DFT results

Q: What does DFT (PBEsol) give for Ta3Rh (space group Pm-3n)?
A: The bulk modulus is 242 GPa.

Q: What does DFT (r2SCAN) give for Li3HoSb2 (space group P-3m1)?
A: The states at Fermi level with spin-orbit coupling is 0.02 per eV per atom.

Q: What does r2SCAN+U give for tetragonal Cr4 F12 W1 (space group I4/mmm)?
A: The energy above hull is 239 meV/atom and the density is 4.04 g/cm³.

Q: What does r2SCAN shifted to the HSE06 gap give for BaCaAl4O8 (space group P-31m)?
A: The onset of direct absorption at 1 per μm is 6.93 eV, the calculated onset above band gap is 0.61 eV, the onset of direct absorption at 10 per μm is 7.43 eV, the direct absorption at 589 nm is 0.00 per μm and the efficiency of an ideal solar cell 0.5 μm thick by direct absorption is 0.0 %.

Q: What does DFT (r2SCAN) give for orthorhombic Al4 Ba1 O8 Sr1 (space group Imm2)?
A: The largest longitudinal e is 1.19 C/m², the largest longitudinal d is 10.1 pC/N, the largest shear d is 11.3 pC/N, the size of hydrostatic d is 5.1 pC/N, the largest longitudinal g is 102 mV m/N and the largest thickness coupling k2 is 9.8 %.

Task: estimate the HSE06 + SOC result for holes in orthorhombic Be1 Cd2 O3 (space group Cmc21).
Answer: Seebeck coefficient at 300 K (doping 1e+18 per cm³) 670 μV/K, Seebeck coefficient at 300 K (doping 1e+19 per cm³) 473 μV/K, Seebeck coefficient at 300 K (doping 1e+20 per cm³) 280 μV/K and Seebeck coefficient at 300 K (doping 1e+21 per cm³) 114 μV/K

Task: estimate the r2SCAN shifted to the HSE06 gap result for trigonal Mn1 O6 Ru1 Tl1 (space group P312).
Answer: calculated onset above band gap 0.18 eV, onset of direct absorption at 10 per μm 2.22 eV, direct absorption at 589 nm 0.00 per μm and efficiency of an ideal solar cell 0.5 μm thick by direct absorption 17.2 %

Q: What does DFT (r2SCAN) give for CrB-type ScGa?
A: The mean ε2 of the transitions between bands from 800 to 2500 nm is 25.5, the mean absorption of a small sphere in water from 700 to 1350 nm is 6.5 μm² per μm³ and the mean absorption of a small sphere in water from 400 to 700 nm is 20.2 μm² per μm³.

Q: What does r2SCAN+rVV10 give for orthorhombic C2H6Cd3I6N2O2 (space group Pnnm)?
A: The calculated band gap is 2.77 eV.

Q: What does hybrid DFT (HSE06) give for a random substitutional alloy of LaRh0.5Sc0.5O3 (space group Pnma)?
A: The calculated band gap is 2.89 eV.

Q: What does HISS give for the (010) surface of K2AgVS4 (space group Fddd) (9.6 Å film)?
A: The calculated smallest direct gap is 2.021 eV.

Task: estimate the HSE06@PBE result for Sb4S3Se3 (space group Pmc21).
Answer: calculated band gap 1.44 eV
In the lab, Sb4S3Se3 (alloy, Pnma) shows a band gap of 1.33 eV (nanostructure, optical absorption).

Task: estimate the DFT (r2SCAN) result for cubic Am1 O6 Ra2 Re1 (space group Fm-3m).
Answer: states at the Fermi level 0.23 per eV per atom

Task: estimate the r2SCAN + SOC result for triclinic C12H18Cl3NO2Si2Ti (space group P-1).
Answer: r2SCAN gap with the coupling 2.10 eV

Task: estimate the DFT (r2SCAN) result for RhZnGa4 (space group I4/mcm).
Answer: states at the Fermi level per eV per atom of its element (Rh 4d) 0.36, states at the Fermi level per eV per atom of its element (Zn 3d) 0.019, states at the Fermi level per eV per atom of its element (Ga 4s) 0.088 and states at the Fermi level per eV per atom of its element (Ga 4p) 0.35

Q: What does DFT (PBE) give for chalcopyrite CuAlS2?
A: The isotropic shear modulus is 35.5 GPa, the isotropic Young's modulus is 92.7 GPa, the isotropic Poisson's ratio is 0.307, the elastic constant C11 is 108 GPa, the elastic constant C12 is 63.2 GPa and the elastic constant C13 is 66.5 GPa.

Task: estimate the r2SCAN+rVV10 result for orthorhombic Al1 Ba2 S5 Y1 (space group Cmc21) (T = 300 K).
Answer: median speed (heat carriers along the best direction) 1.7 km/s and median lifetime (heat carriers along the best direction) 9.3 ps

Q: What does DFT (r2SCAN) give for monoclinic Ga1 Ni2 Zn2 (space group C2/m)?
A: The elastic constant (C46) is -30.5 GPa.

Q: What does HISS give for C4H12Ge (space group Pnma)?
A: The mean electron mass is 0.56 electron masses.

Q: What does r2SCAN+rVV10 give for tetragonal Ag2 As1 Ba1 Sb1 (space group P4/nmm)?
A: The shear modulus is 22.7 GPa, the Young's modulus is 60.8 GPa, the Poisson ratio is 0.34, the density is 7.32 g/cm³, the hydrostatic bulk modulus is 63.7 GPa and the universal anisotropy index is 0.07.

Q: What does DFT (r2SCAN) give for CoIr2 (space group Immm)?
A: The reflectance (450 nm) is 71 %, the reflectance (550 nm) is 70 %, the reflectance (633 nm) is 69 % and the reflectance (650 nm) is 69 %.

Task: estimate the r2SCAN+rVV10 with HSE06 band edges result for Ca(001)/Sc2O3(110) (bixbyite structure).
Answer: electron barrier 0.975 eV

Task: estimate the PET-OMat-S (machine-learned potential) result for orthorhombic Fe2 Ge4 Ir1 Ru1 Sr2 (space group C222).
Answer: lowest optical phonon at the zone centre (negative if imaginary) 70.65 cm⁻¹

Q: What does r2SCAN+rVV10 give for the cubic LaMg2(110)/tetragonal Bi2O2Te(103) interface?
A: The shortest distance across is 2.00 Å.

Task: estimate the DFT (r2SCAN) result for tetragonal Fe12 Sc1 (space group I4/mmm).
Answer: net moment 2.33 μB per atom

Q: What does r2SCAN+rVV10 give for CuPdSe2 (space group C2/m)?
A: The mean surface energy of the equilibrium shape is 0.34 J/m², the share of the equilibrium shape on its main form of face is 31 %, the flatness of the equilibrium shape is 1.792, the elongation of the equilibrium shape is 1.01, the sphericity of the equilibrium shape is 0.84 and the formation energy of a 5 nm particle is -0.123 eV per atom.

Q: What does DFT (r2SCAN) give for tetragonal Mo1 Pd3 Zr4 (space group P4/mmm)?
A: The field gradient Vzz (Mo) is 10.1 ×10²¹ V/m², the field gradient's asymmetry (Mo) is 0.00, the quadrupole coupling size (Mo) is 5.35 MHz and the highest NQR line (Mo) is 1.61 MHz.

Q: What does DFT (r2SCAN) give for monoclinic B1 I1 N2 Sr2 (space group P21/m) (T = 600 K)?
A: The median lifetime (heat carriers along the worst direction) is 6.2 ps.

Q: What does r2SCAN+rVV10 give for Ba2Ag2AsP (space group P-6m2)?
A: The rms displacement at 298 K (Ba, c) is 0.095 Å, the rms displacement at 298 K (Ba, perpendicular to c) is 0.098 Å, the rms displacement at 298 K (Ag, c) is 0.112 Å, the rms displacement at 298 K (Ag, perpendicular to c) is 0.102 Å, the rms displacement at 298 K (As, c) is 0.129 Å and the rms displacement at 298 K (As, perpendicular to c) is 0.084 Å.

Q: What does DFT (r2SCAN) give for tetragonal Ag4 Au5 (space group I4/mmm)?
A: The nearest neighbours (Au–Au) is 2.88 Å and the nearest neighbours (Ag–Ag) is 2.89 Å.

Task: estimate the DFT (r2SCAN) result for trigonal Al6 Co1 Rh1 W4 (space group P-3m1).
Answer: density of states within about 0.4 eV of the Fermi level 0.429 states/eV per atom

Task: estimate the DFT (r2SCAN) result for cubic Cr1 Ir3 (space group Pm-3m).
Answer: magnetisation 0.28 T, size of the spin polarisation at Fermi level 46 % and lead of parallel spins over the best other order 97 meV per magnetic atom